Measured properties

Re (P63/mmc, hexagonal close-packed) by measurement -> bulk modulus 360 GPa